Calculated properties

Q: What does r2SCAN give for Hg5O4Cl2 (Ibam)?
A: The energy separation between the two highest valence bands is 0.00 eV.

Q: What does r2SCAN+rVV10 give for ScP2S6 (R3)?
A: The monolayer thickness excluding van der Waals radii is 3.33 angstrom, the monolayer strain on release from the crystal is 0.0 %, the interlayer distance in the bulk crystal is 6.38 angstrom and the shortest interatomic distance between layers is 3.66 angstrom.

Q: What does HSE06 give for Mn7Al2O6 (C2/m)?
A: The formation energy from the elements is -1.28 eV per atom.

Q: What does r2SCAN give for Na2Mg2FeH8 (Pbam) (at T = 300 K)?
A: The frequency below which phonons contribute 50% of κL is 76 1/cm and the frequency below which phonons contribute 90% of κL is 227 1/cm.

Task: estimate the r2SCAN result for Ag8Sb (I4/mmm).
Answer: modulus of rigidity (G) 22.7 GPa, Young's modulus E 63.1 GPa, transverse contraction ratio 0.39, mass density 10 g cm⁻³, bulk modulus −V(∂P/∂V) 95.6 GPa and A^U 1.9

Task: estimate the r2SCAN+rVV10 result for Ce3Pt3Bi4 (I-43d) (at T = 300 K).
Answer: 50% thermal conductivity accumulation frequency at 100 nm grain size 32 1/cm and 90% thermal conductivity accumulation frequency at 100 nm grain size 83 1/cm

Task: estimate the r2SCAN+U result for ZnCoF6 (P-31c).
Answer: largest spin magnetic moment in an atom-centered sphere 0.92 Bohr magnetons and relative energy of the lowest-lying non-altermagnetic spin structure (lowest altermagnet taken as zero) -0.4 meV per magnetic atom

Task: estimate the r2SCAN result for Ca2Pt3AgSn4 (P-4m2).
Answer: maximum ρλ over the transport axes 39.6 ×10⁻¹⁶ Ω m²

Q: What does r2SCAN+D3(BJ) give for a two-dimensional structure of SnSb3Te6 (Cm) (2-layer)?
A: The energy of cleavage is 0.37 J/m².

Task: estimate the PBEsol result for neutral antisite nickel on the rhodium sublattice (Ni_Rh) in RhFeNi2O6 (R3) (40-site supercell, all Δμ = 0 relative to the elemental phases) (remark: doubtful).
Answer: energy of formation -0.38 eV

Q: What does r2SCAN give for Ba2MoO5 (P1)?
A: The refractive index with the optical electric field at polar angle 90° from the z-axis and azimuthal angle −99° from the x-axis is 1.795, the refractive index with the optical electric field at polar angle 89° from the z-axis and azimuthal angle 171° from the x-axis is 1.818 and the refractive index with the optical electric field at polar angle 1° from the z-axis and azimuthal angle −4° from the x-axis is 1.857.

Q: What does r2SCAN give for Ba2YReO6 (Fm-3m)?
A: The ħω_p (intraband, unscreened) is 1.84 eV, the energy of the lowest plasmon mode is 0.92 eV, the width of the transparent window on the high-energy side of the plasmon is 2.52 eV, the absorptance averaged over the solar spectrum in the opaque limit is 83 %, the fraction of daylight transmitted by a 10-nm-thick film is 96 % and the mean interband ε″ (800–2500 nm) is 0.13.

Q: What does r2SCAN give for SrAgAsO4 (Imma)?
A: The formation energy from the elements is -1.76 eV per atom.

Task: estimate the r2SCAN result for LaMgCuAg (F-43m).
Answer: ħω_p (intraband, unscreened) 4.82 eV, energy of the lowest plasmon mode 11.27 eV, LSPR quality factor −ε′/ε″ (λ = 633 nm) 0.53, absorptance averaged over the solar spectrum in the opaque limit 40 %, fraction of daylight transmitted by a 10-nm-thick film 35 % and mean interband ε″ (800–2500 nm) 25

Experimentally, BaCu2O2 (I41/amd) has a = 5.722, c = 10.064 Å (diffraction).
Task: estimate the HSE06 result for BaCu2O2 (I41/amd).
Answer: lattice constant a 5.757 angstrom, unit-cell parameter c 10.06 angstrom, mass density 5.904 g cm⁻³, ⟨dNN⟩ 1.998 angstrom, shortest O nearest-neighbour distance 1.841 angstrom and maximum first-shell bond length around oxygen 1.841 angstrom

Q: What does MACE-MPA-0 (machine-learned potential) give for BaNi2Si2N (I4/mmm)?
A: The bulk elastic modulus is 96 GPa.

Q: What does r2SCAN+rVV10 give for K4NaCe3Se8 (R-3m)?
A: The volume is 29.9 Å³ per atom.

Q: What does r2SCAN give for LaYGaSn (Amm2)?
A: The electric field gradient Vzz at Ga is -5.24 ×10²¹ V/m², the asymmetry parameter η of the Ga EFG tensor is 0.55, the Ga quadrupolar coupling constant CQ (absolute value) is 21.7 MHz, the position of the highest-frequency peak in the gallium NQR spectrum is 11.4 MHz, the electric field gradient Vzz at Sn is -8.25 ×10²¹ V/m² and the asymmetry parameter η of the Sn EFG tensor is 0.97.

Q: What does r2SCAN give for RbNaMgO2 (C2/c)?
A: The electric field gradient Vzz at O is -1.53 ×10²¹ V/m², the asymmetry parameter η of the O EFG tensor is 0.75, the O quadrupolar coupling constant CQ (absolute value) is 0.947 MHz and the position of the highest-frequency peak in the oxygen NQR spectrum is 0.261 MHz.

Q: What does r2SCAN give for NbAu4Ag (P4/mmm)?
A: The formation energy from the elements is -0.11 eV per atom.

Task: estimate the r2SCAN result for Zr5Ga2Si2 (Cmce).
Answer: formation energy from the elements -0.76 eV per atom

Q: What does r2SCAN shifted to the HSE06 gap give for Cs2Pa3ReO12 (R-3m)?
A: The refractive index in the long-wavelength limit is 2.02, the electronic contribution to the dielectric constant is 4.07, the RI at 589 nm is 2.10, the double refraction at long wavelengths is 0.022, the birefringence (λ = 589 nm) is 0.013 and the Abbe number Vd is 16.

Task: estimate the r2SCAN result for K2Sr2NpO6 (C2/m).
Answer: energy separation to the next valence band of the same spin 0.98 eV and absolute energy difference between the majority- and minority-spin VBMs 0.89 eV

Task: estimate the r2SCAN result for Sc5ZrNi4 (P4/mmm).
Answer: occupation n_3d per Sc atom 1.9, EF-referenced center of mass of the occupied Sc 3d partial DOS -1.97 eV, occupation n_4d per Zr atom 3.3, EF-referenced center of mass of the occupied Zr 4d partial DOS -1.02 eV, occupation n_3d per Ni atom 8.9 and EF-referenced center of mass of the occupied Ni 3d partial DOS -2.10 eV

Task: estimate the rev-vdW-DF2 result for a two-dimensional structure of SiAsS (P-1) (4-layer).
Answer: energy of cleavage 0.31 J/m²

Q: What does HISS give for Cr3Co4Ge2 (P-3m1) (remark: doubtful: the cell isn't fully relaxed)?
A: The volume is 13.3 Å³ per atom.

Task: estimate the Stillinger-Weber (force field) result for zinc-blende HgS ((001) biaxial strain, ε = +0.75%).
Answer: strain energy 0.701 meV/atom and average in-plane stress (tensile positive) 0.593 GPa

Task: estimate the r2SCAN result for ordered ZnSn0.5Ge0.5P2 (I-4).
Answer: single-crystal elastic constant C11 122 GPa, single-crystal elastic constant C12 55.4 GPa, single-crystal elastic constant C13 57.2 GPa, single-crystal elastic constant C33 124 GPa, single-crystal elastic constant C44 63.0 GPa and single-crystal elastic constant C66 62.0 GPa

Task: estimate the r2SCAN+rVV10 result for Tl3BiSe4 (R-3m).
Answer: unscreened plasma frequency 0.31 eV, root-mean-square Fermi velocity 2.45 ×10⁵ m/s, smallest principal plasma frequency 0.26 eV, maximum plasma frequency 0.38 eV and ρ × λ (best axis) 964 ×10⁻¹⁶ Ω m²

Task: estimate the HISS result for Hf5Mo (Cmmm).
Answer: mean density of states in a window of roughly ±0.2 eV centred on EF 0.652 states/eV per atom

Task: estimate the r2SCAN result for Nb6FePt (Pm-3).
Answer: bulk elastic modulus 196 GPa

Q: What does RPBE give for a (121) slab of CaFe2B6 (Immm)?
A: The OH adsorption energy (RPBE) is -0.90 eV, the OOH adsorption energy (RPBE) is 2.60 eV and the OH adsorption energy minus OOH adsorption energy using the RPBE functional is -3.507 eV.